r2SCAN+SOC gives CuMnS2 (space group I-42d) a spin-only saturation magnetization μ₀M_s of 0.62 T. optB88-vdW predicts that BaMn2Bi2 (space group I4/mmm, #139) (under 2 GPa pressure) has a net magnetic moment μ of 0.00 μ_B/atom. DFT-r2SCAN gives Hf2V3W (space group R-3m, #166) a volume magnetization μ_0M of 0.035 T and a degree of spin polarisation at the Fermi energy of -4 %. r2SCAN+U gives FeF5 (space group I4/m, #87) (remark: the magnetic order is undecided) a maximum atomic magnetic moment μ_max of 2.75 Bohr magnetons, a volume magnetization μ_0M of 0.55 T, a Fermi-level spin polarization magnitude of 90 % and an energy by which FM order is favored over the best competing order of 4 meV per magnetic atom. r2SCAN+rVV10 predicts that AgUSe3 (space group R-3) has an ab-plane effective electron mass of 10 mₑ and an electron effective mass along c of 6.2 mₑ. Measurements on MoAlB (Cmcm) find a volume of 11.61 Å³/atom (diffraction). DFT-PBEsol gives MoAlB MAB phase a volume per atom of 11.5 Å^3/atom. SevenNet-0 (machine-learned potential) predicts that BaCaRu2O6 (space group Pmn21, #31) has an arithmetic mean of the Voigt and Reuss shear moduli of 47.97 GPa, an E_VRH of 129.9 GPa, an ω_max(Γ) of the simulation cell of 501.1 cm-1, a mixing enthalpy with respect to Pnma CaRuO3 and Pnma BaRuO3 of 40.07 meV per atom, a Poisson's ratio (Voigt–Reuss–Hill average) of 0.354 and a speed of sound (longitudinal, polycrystalline) of 5.843 km s⁻¹. r2SCAN+rVV10 gives CsCeSe2 (space group P63/mmc, #194) a cesium electric field gradient (V_zz) of -12.7 ×10²¹ V/m², a Cs-site field-gradient asymmetry parameter of 0.00, a Cs quadrupolar coupling magnitude of 1.05 MHz, a highest ν_NQR(Cs) of 0.226 MHz, a selenium electric field gradient (V_zz) of 0.41 ×10²¹ V/m² and a Se-site field-gradient asymmetry parameter of 0.04.